tetragonal Sc2Ni2In (No. 127) by r2SCAN, harmonic, at constant volume => r2SCAN harmonic phonon heat capacity at 298 K 118.5 J/(mol K)
tetragonal NiAlNO (No. 129), (100) facet, 5.3 Å film by PBEsol+DMFT => electronic specific heat coefficient C_el/T 5.644 mJ/(mol K²)
Ce4RuPt3 (Pmm2) by r2SCAN => energy above hull (E_hull) 27 meV per atom, cohesive energy per atom 5.91 eV per atom, DOS at the Fermi level 1.64 per eV per atom, unrenormalised electronic heat capacity coefficient 30.88 mJ/(mol K²), theoretical density 11.06 g/cm3, formation energy E_f calculated with spin–orbit coupling (SOC) -0.979 eV per atom
tetragonal K2HgSnTe4 (No. 121) by PET-OMAD-S (machine-learned potential) => S(298.15 K) 396.40 J/(mol K)
cubic Ba2RhTaO6 (No. 225) by PET-OMAD-S (machine-learned potential) => wavenumber of the lowest-lying optical phonon at the Brillouin zone centre (negative if imaginary) 121.0 1/cm, mean coefficient of linear thermal expansion at room temperature 7.796 ppm/K, Grüneisen parameter at room temperature 1.608, isobaric heat capacity at room temperature 203.5 J/(mol K), S(298.15 K) 225.3 J/(mol K)
orthorhombic ScTiIr2 (No. 65) by PBEsol+DMFT => electronic specific heat coefficient C_el/T 6.092 mJ/(mol K²)
La2ZrIrP2O2 (P-4m2) by r2SCAN => energy above hull (E_hull) 96 meV per atom, cohesive energy per atom 6.45 eV per atom, DOS at the Fermi level 0.18 per eV per atom, unrenormalised electronic heat capacity coefficient 3.44 mJ/(mol K²), theoretical density 7.24 g/cm3, formation energy E_f calculated with spin–orbit coupling (SOC) -2.304 eV per atom
tetragonal Fe2ZnSi (No. 123) by PBEsol+DMFT => electronic specific heat coefficient C_el/T 27.356 mJ/(mol K²)
tetragonal Pd5AgBi (No. 123) by r2SCAN => energy above hull (E_hull) 62 meV per atom, cohesive energy per atom 3.78 eV per atom, DOS at the Fermi level 0.55 per eV per atom, unrenormalised electronic heat capacity coefficient 9.03 mJ/(mol K²), theoretical density 11.44 g/cm3, formation energy E_f calculated with spin–orbit coupling (SOC) -0.092 eV per atom
tetragonal Ba2RuRhGe2 (No. 115) by PBEsol+DMFT => electronic specific heat coefficient C_el/T 8.568 mJ/(mol K²)
EuPtCd (Pnma) by r2SCAN => energy above hull (E_hull) 0.0 meV per atom, cohesive energy per atom 3.81 eV per atom, DOS at the Fermi level 0.58 per eV per atom, unrenormalised electronic heat capacity coefficient 4.08 mJ/(mol K²), theoretical density 11.03 g/cm3, formation energy E_f calculated with spin–orbit coupling (SOC) -0.810 eV per atom
tetragonal LaCo2Ge2 (No. 139) by PBEsol+DMFT => electronic specific heat coefficient C_el/T 12.520 mJ/(mol K²)
Fe3Co3Si2 (R3m) by r2SCAN => heat capacity C_v at 50 K 14.4 J/(mol K), heat capacity C_v at 100 K 75.2 J/(mol K), heat capacity C_v at 200 K 149.6 J/(mol K), heat capacity C_v at 298 K 174.4 J/(mol K), heat capacity C_v at 600 K 192.8 J/(mol K), heat capacity C_v at 1000 K 196.8 J/(mol K)
tetragonal LaNi4Si4 (No. 87) by r2SCAN => energy above hull (E_hull) 74 meV per atom, cohesive energy per atom 5.16 eV per atom, DOS at the Fermi level 0.40 per eV per atom, unrenormalised electronic heat capacity coefficient 8.46 mJ/(mol K²), theoretical density 6.08 g/cm3
Ba(OH)I (Pnma) by r2SCAN+rVV10 => phonon contribution to the entropy (T = 50 K) 27.2 J/(mol K), phonon contribution to the entropy (T = 100 K) 58.8 J/(mol K), phonon contribution to the entropy (T = 200 K) 103.6 J/(mol K), phonon contribution to the entropy (T = 298 K) 134.8 J/(mol K), phonon contribution to the entropy (T = 600 K) 194.8 J/(mol K), phonon contribution to the entropy (T = 1000 K) 240.8 J/(mol K)
TiNi2Cu (Pmmn) by r2SCAN => phonon contribution to the entropy (T = 50 K) 5.6 J/(mol K), phonon contribution to the entropy (T = 100 K) 28.8 J/(mol K), phonon contribution to the entropy (T = 200 K) 77.6 J/(mol K), phonon contribution to the entropy (T = 298 K) 112.8 J/(mol K), phonon contribution to the entropy (T = 600 K) 179.6 J/(mol K), phonon contribution to the entropy (T = 1000 K) 230.0 J/(mol K)
NiSi (C2/m), double counting: fixed, bands: r2scan, kelvin: 600 by r2SCAN+DMFT at 600 K with a fixed double counting => spectral weight on magnetic ions normalised to the total at the poorer edge of the DMFT energy gap, assigned 0 if there is no gap or a broad band sets it 0.00 %, electronic heat capacity coefficient by DMFT 1.4 mJ/(mol K²) [measured: NiSi (Pnma): Sommerfeld coefficient = 1.73 mJ/(mol K²)]
LiLaMg2Ge2 (P-3m1) by r2SCAN => energy above hull (E_hull) 0.0 meV per atom, cohesive energy per atom 3.42 eV per atom, DOS at the Fermi level 0.07 per eV per atom, unrenormalised electronic heat capacity coefficient 0.96 mJ/(mol K²), theoretical density 4.37 g/cm3
Zr2MnIr (P4/mmm) by r2SCAN => energy above hull (E_hull) 134 meV per atom, cohesive energy per atom 5.91 eV per atom, DOS at the Fermi level 0.84 per eV per atom, unrenormalised electronic heat capacity coefficient 7.88 mJ/(mol K²), theoretical density 9.98 g/cm3, formation energy E_f calculated with spin–orbit coupling (SOC) -0.480 eV per atom
monoclinic Ba4IrSn (No. 15) by r2SCAN => energy above hull (E_hull) 88 meV per atom, cohesive energy per atom 3.52 eV per atom, DOS at the Fermi level 0.40 per eV per atom, unrenormalised electronic heat capacity coefficient 5.64 mJ/(mol K²), theoretical density 5.96 g/cm3, formation energy E_f calculated with spin–orbit coupling (SOC) -0.412 eV per atom
tetragonal Fe2NiGaN (No. 123) by r2SCAN => energy above hull (E_hull) 152 meV per atom, cohesive energy per atom 4.48 eV per atom, DOS at the Fermi level 0.19 per eV per atom, unrenormalised electronic heat capacity coefficient 2.20 mJ/(mol K²), theoretical density 7.75 g/cm3
orthorhombic ZrCu7In5 (No. 44) by r2SCAN => energy above hull (E_hull) 22 meV per atom, cohesive energy per atom 3.56 eV per atom, DOS at the Fermi level 0.30 per eV per atom, unrenormalised electronic heat capacity coefficient 9.1 mJ/(mol K²), theoretical density 8.78 g/cm3
orthorhombic Y6In5Sn (No. 71) by r2SCAN => energy above hull (E_hull) 80 meV per atom, cohesive energy per atom 3.93 eV per atom, DOS at the Fermi level 0.47 per eV per atom, unrenormalised electronic heat capacity coefficient 13.3 mJ/(mol K²), theoretical density 6.39 g/cm3, formation energy E_f calculated with spin–orbit coupling (SOC) -0.608 eV per atom
cubic HfTiMnIr (No. 216) by r2SCAN => cohesive energy per atom 5.96 eV per atom, DOS at the Fermi level 0.17 per eV per atom, unrenormalised electronic heat capacity coefficient 1.64 mJ/(mol K²), theoretical density 12.89 g/cm3, formation energy E_f calculated with spin–orbit coupling (SOC) -0.619 eV per atom